Bi5CuS8 in C2 by r²SCAN shifted to the HSE06 gap => refractive index approximately perpendicular to (001) at a wavelength of 589 nm 4.09, RI at 589 nm (vibration direction 7° from a) 4.43, refractive index at 589 nm for light polarized along b 4.74
PdVF6 in P-1 by r²SCAN+U => critical temperature for antiferromagnetic order 88 K, MFA critical temperature T_c 140 K, Curie–Weiss temperature -165 K, spin wave (SW) bandwidth W_SW 82 meV, largest spin-wave velocity 17 km/s, smallest spin wave velocity 7.5 km/s
Rh2MnSi in P4/mmm by DFT (r2SCAN) => zz component of the Si electric-field-gradient tensor in its principal axis system 1.39 ×10²¹ V/m², Si-site field-gradient asymmetry parameter 0.00
Ca2Bi2S7 in Imma by DFT (r2SCAN) => average volume per atom 25 Å³ per atom
MgTiPdIn in P4mm by DFT (r2SCAN) => absolute value of eQV_zz/h at the titanium nucleus 6.46 MHz, highest Ti NQR frequency 1.39 MHz, zz component of the Pd electric-field-gradient tensor in its principal axis system 1.41 ×10²¹ V/m², Pd-site field-gradient asymmetry parameter 0.00, absolute value of eQV_zz/h at the palladium nucleus 22.5 MHz, highest Pd NQR frequency 6.75 MHz
Ca3MgSe4 in P4/mmm, mobile holes (h⁺) by r²SCAN+SOC => absolute Seebeck coefficient S(T = 600 K) at doping level N = 1e+18 cm⁻³ 583 μV K⁻¹, absolute Seebeck coefficient S(T = 600 K) at doping level N = 1e+19 cm⁻³ 385 μV K⁻¹, absolute Seebeck coefficient S(T = 600 K) at doping level N = 1e+20 cm⁻³ 197 μV K⁻¹, absolute Seebeck coefficient S(T = 600 K) at doping level N = 1e+21 cm⁻³ 59 μV K⁻¹
Ru2WAl in P4/mmm by DFT (r2SCAN) => Ru–Al nearest-neighbor distance 2.59 Å, Ru–W nearest-neighbor distance 2.67 Å
Sr2HfZrP4 in P2/m by DFT (r2SCAN) => stiffness coefficient c11 151 GPa, stiffness coefficient c12 39.3 GPa, stiffness coefficient c13 51.0 GPa, stiffness coefficient c22 152 GPa, stiffness coefficient c23 51.2 GPa, stiffness coefficient c33 152 GPa
Ba3SrI8 in Pm by hybrid DFT (HSE06) => theoretical energy band gap 4.3 eV
BaCdW2O8 in I-4m2 by DFT (PBEsol) => average volume per atom 17 Å³ per atom
Sr2MgPt in Cmcm by DFT (r2SCAN) => N_4d(E_F) of Sr in states/(eV·Sr atom) 0.76, N_5d(E_F) of Pt in states/(eV·Pt atom) 0.13
TaCoAu2 in P4mm by DFT (r2SCAN) => zz component of the Ta electric-field-gradient tensor in its principal axis system 7.62 ×10²¹ V/m², Ta-site field-gradient asymmetry parameter 0.00, absolute value of eQV_zz/h at the tantalum nucleus 584 MHz, highest Ta NQR frequency 125 MHz, zz component of the Co electric-field-gradient tensor in its principal axis system 2.84 ×10²¹ V/m², Co-site field-gradient asymmetry parameter 0.00
BaMgGe in P4/nmm by HSE06+SOC => ratio of electrical conductivity to relaxation time at 300 K without doping 24 ×10¹⁸ per Ω m s, ratio of electrical conductivity to relaxation time at 600 K without doping 25 ×10¹⁸ per Ω m s, ratio of electrical conductivity to relaxation time at 900 K without doping 27 ×10¹⁸ per Ω m s
Ti3VSi2 in Cmmm by DFT (PBEsol) => speed of sound (longitudinal, polycrystalline) 7.151 km/s, transverse elastic wave velocity in the polycrystal 3.812 km/s, Debye temperature (elastic) 522.5 K
α-SnO in P4/nmm, +2.4% shear strain between [001] and [110] by HLE17 => theoretical energy band gap 0.7 eV; vs experiment: unstrained SnO (P4/nmm): band gap = 0.7 eV
RbLi6NpO6 in R-3m by r²SCAN+U => modulus of the Np atomic spin moment with SO coupling 1.73 μ_B, net spin moment with SOC 1.88 μB per formula unit
CaMnF5 in C2/c by r²SCAN+U => shear modulus 26 GPa, tensile modulus 71 GPa
MnAu2Zn6 in C2/m by DFT (r2SCAN) => resistivity–mean free path product along the worst axis 19.7 ×10⁻¹⁶ Ω m²
RbCaMn2Br8 in P-3 by r²SCAN+U+rVV10 => E_form -1.4 eV atom⁻¹
full-Heusler FeCo2Ga, +1.6% biaxial strain in the (001) plane by PET-OMat-S (machine-learned potential) => frequency of the lowest Γ-point optical mode (negative values denote imaginary frequencies) 198.0 cm⁻¹
pre-perovskite PbTiO3 in I4/m, V on Ti's site by r²SCAN with HSE06 band edges => no-phonon line energy for hole trapping by the defect in charge state 0 2.12 eV, d_FC (hole capture, initial charge state 0) 0.87 eV, average phonon energy for hole capture in charge state 0 69 meV, lower bound on the Huang–Rhys factor S for hole capture in charge state 0 12.6, classical barrier height E_b for nonradiative h⁺ capture at q = 0 0.44 eV, PL peak position for radiative hole capture by the 0 charge state 1.24 eV
In3AlP2As2 in Amm2, +1.5% uniaxial strain along [001], other dimensions held by r²SCAN+D3(BJ) => theoretical lowest direct band-gap energy E_dir 0.966 eV
RuMo2Se4 in P-1, 99Ru Mössbauer parameters by DFT (r2SCAN) => ⟨δ⟩ relative to Ru metal -0.39 mm/s
Zn2GaCr3Te8 in R-3m by r²SCAN+rVV10 => E_form -0.4 eV atom⁻¹
Li5H4F in R-3m by DFT (r2SCAN) => conduction-band density-of-states effective mass 1.3 m₀, N_C (300 K) 3.8e+19 cm⁻³, energy difference between the first and second conduction bands 1.24 eV, hole mass 1.2 m₀, density of states effective mass of holes 4.9 m₀, VB effective density of states at 300 K 2.7e+20 cm⁻³
CuSbO3F in P-1 by DFT (r2SCAN) => theoretical energy band gap 1.3 eV
InGaO3 in R-3, temperature: 300, bands: hse06, carriers: electrons, doping: 19 by strained cells' stresses (r²SCAN) => longitudinal elastic modulus (AMSET input) 309 GPa
Co (0001) on a Pb-terminated PbTiO3 (100) substrate by r²SCAN+rVV10 with HSE06 band edges => n-SBH 1.02 eV
In2Ga2AsP2Sb in P2, +2% biaxial strain in the (100) plane by MACE-MPA-0 (machine-learned potential) => frequency of the lowest Γ-point optical mode (negative values denote imaginary frequencies) 56.05 cm⁻¹
Zr2SbO2 in I4/mmm by DFT (r2SCAN) => magnetic moment per atom 0.0 μB per atom
Al2GeO4 in Ama2, electrons in the conduction band by HSE06+SOC => absolute Seebeck coefficient S(T = 900 K) at doping level N = 1e+18 cm⁻³ -716 μV K⁻¹, absolute Seebeck coefficient S(T = 900 K) at doping level N = 1e+19 cm⁻³ -518 μV K⁻¹, absolute Seebeck coefficient S(T = 900 K) at doping level N = 1e+20 cm⁻³ -324 μV K⁻¹, absolute Seebeck coefficient S(T = 900 K) at doping level N = 1e+21 cm⁻³ -145 μV K⁻¹
YNi2RuB in P4/mmm by DFT (r2SCAN) => 4d orbital population per Y atom (occupied states) 2.1, occupied Y 4d band centre relative to E_F -2.78 eV, 3d orbital population per Ni atom (occupied states) 8.8, occupied Ni 3d band centre relative to E_F -2.12 eV, 4d orbital population per Ru atom (occupied states) 7.5, occupied Ru 4d band centre relative to E_F -2.48 eV